Calculated properties

Within HSE06@PBE, hexagonal La₂O₂S (space group P3̄m1, trigonal) is found to have a theoretical minimum vertical band gap of 4.844 eV.

ordered ZnS₀.₅Te₀.₅ (space group P3m1, trigonal) (+3% biaxial strain in the (0001) plane) was studied in SCAN, where its theoretical minimum vertical band gap equals 0.677 eV.

GeTeO₄ (space group Cmmm, orthorhombic) was studied in PBEsol, where its theoretical minimum vertical band gap equals 1.666 eV.

pyrite-type RuS₂ was studied in HSE06, where its theoretical minimum vertical band gap equals 1.934 eV. As measured, it has a smallest direct gap of 1.85 eV.

antifluorite Li₂Se (at 6 GPa) was studied in PBEsol, where its theoretical minimum vertical band gap equals 3.875 eV.

LiNO₃ (space group R3̄c, rhombohedral) (+0.8% biaxial strain in the (0001) plane) was studied in PBEsol, where its theoretical minimum vertical band gap equals 3.399 eV.

FeSbAs (space group Pmn2₁, orthorhombic) was studied in HSEsol (remark: doubtful: the step to a band edge, which was taken from another method's bands, may not hold here), where its theoretical minimum vertical band gap equals 1.552 eV.

Within HSEsol, InSbSe₃ (space group R3m, rhombohedral) (-0.75% biaxial strain in the (0001) plane) is found to have a theoretical minimum vertical band gap of 0.893 eV. In experiments on unstrained InSbSe3 (Pnma), the band gap is 0.92 eV (optical measurement).

Within GW (G0W0 from PBE), zinc-blende CdSe (space group F4̄3m, cubic) (+1.6% biaxial strain in the (001) plane) is found to have a theoretical minimum vertical band gap of 1.161 eV. Experiment gives unstrained CdSe (zincblende, F-43m) a band gap of 1.7 eV (300 K).

Within GW (G0W0 from PBE), half-Heusler PtYSb is found to have a theoretical minimum vertical band gap of 0.737 eV. In the lab, it shows a band gap of 0.16 eV (high-temperature resistivity).

antifluorite Rb₂Se (+2.4% biaxial strain in the (001) plane) was studied in r2SCAN, where its theoretical minimum vertical band gap equals 2.396 eV.

ordered AgCl₀.₅Br₀.₅ (space group R3̄m, rhombohedral) (+3% biaxial strain in the (0001) plane, other dimensions held) was studied in PBE0@PBE, where its theoretical minimum vertical band gap equals 2.874 eV.

An isolated sheet of ordered In₀.₅Ga₀.₅S₀.₅Se₀.₅ was studied in HSE06@PBE, where its theoretical minimum vertical band gap equals 2.092 eV.

Within LDA, rock-salt SrSe (space group Fm-3m) (+3% biaxial strain in the (001) plane) is found to have a theoretical minimum vertical band gap of 2.512 eV. Experimentally, unstrained SrSe (NaCl structure, Fm-3m) has a smallest direct gap of 4.47 eV (2 K, at X).

Within PBE, InI (space group Cmcm) is found to have a theoretical minimum vertical band gap of 1.315 eV.

Within rev-vdW-DF2, InSc₂N₃ (space group Immm, orthorhombic) is found to have a theoretical minimum vertical band gap of 1.642 eV.

Within PBEsol, ordered Ge₀.₂₅Si₀.₇₅ (space group P3m1, trigonal) (-1% biaxial strain in the (0001) plane) is found to have a theoretical minimum vertical band gap of 0.775 eV.

Within PBE+D3(BJ), cubic BaCl2 (space group Fm-3m) is found to have a theoretical minimum vertical band gap of 5.652 eV.

zinc-blende ZnSe (space group F-43m) was studied in HSE06, where its theoretical minimum vertical band gap equals 2.495 eV. Measurements on ZnSe (F-43m) find a band gap of 2.7 eV (p-type).

Within PBEsol, 2H-AlP is found to have a theoretical minimum vertical band gap of 2.321 eV. Experimentally, AlP (cubic, F-43m) has a smallest direct gap of 3.6 eV (4.2 K, at Γ point).

Within HSE06@PBE, PbZnSSe (space group P3m1) (+1.5% uniaxial strain along [0001]) is found to have a theoretical minimum vertical band gap of 1.131 eV.

Within HSE06@PBE, AlBaGeH (space group P3m1, trigonal) is found to have a theoretical minimum vertical band gap of 1.718 eV.

SrS (space group Fm-3m) (on the lattice of SrSe) was studied in GW (G0W0 from PBEsol), where its theoretical minimum vertical band gap equals 4.605 eV. In the lab, unstrained SrS (NaCl type, Fm-3m) shows a smallest direct gap of 4.83 eV (single crystal, 2 K, direct gap at X point).

B₂NP (space group P3m1, trigonal) was studied in PBE, where its theoretical minimum vertical band gap equals 0.916 eV.

Within GLLB-SC, rock-salt CaO (space group Fm3̄m, cubic) is found to have a theoretical minimum vertical band gap of 7.596 eV. When CaO (Fm-3m) is measured, the smallest direct gap is 6.88 eV (NaCl structure, 2 K, at X).

Within GLLB-SC, ordered Ge₀.₁₂₅Si₀.₈₇₅ (space group I4̄2m, tetragonal) is found to have a theoretical minimum vertical band gap of 1.063 eV.

Within HSE06, an isolated sheet of ordered MoSe₀.₅Te₁.₅ (-0.5% uniaxial strain in its plane, at right angles to a shortest lattice vector) is found to have a theoretical minimum vertical band gap of 1.776 eV.

Within PBE, the (11-20) surface of NaNbO3 (space group R3c) (10.8 Å film) is found to have a theoretical minimum vertical band gap of 2.683 eV. When bulk NaNbO3 (Pbcm) is measured, the smallest direct gap is 4.45 eV (295 K, spectroscopic ellipsometry).

Within PBEsol, SnTiPbBaO₆ (space group I4̄, tetragonal) is found to have a theoretical minimum vertical band gap of 2.935 eV.

Within HSE06@PBE, cubic ZnS (-1.2% biaxial strain in the (001) plane) is found to have a theoretical minimum vertical band gap of 3.430 eV. Experiment gives unstrained ZnS (sphalerite, F-43m) a band gap of 3.6 eV (at Γ).

Within HSE06, the (110) surface of stishovite (SiO₂) (space group P4₂/mnm, tetragonal) (15.0 Å film) is found to have a theoretical minimum vertical band gap of 5.556 eV. Experimentally, bulk SiO2 (P42/mnm) has an optical gap of 8.75 eV (single crystal, 290 K, optical absorption threshold).

scheelite-type MoBaO₄ (space group I4₁/a, tetragonal) was studied in HSE06@PBE, where its theoretical minimum vertical band gap equals 5.867 eV. In the lab, it shows an optical gap of 4.3 eV (scheelite, powder, solid-state synthesis at 900 C, crystallite size 154 nm, UV-Vis absorption).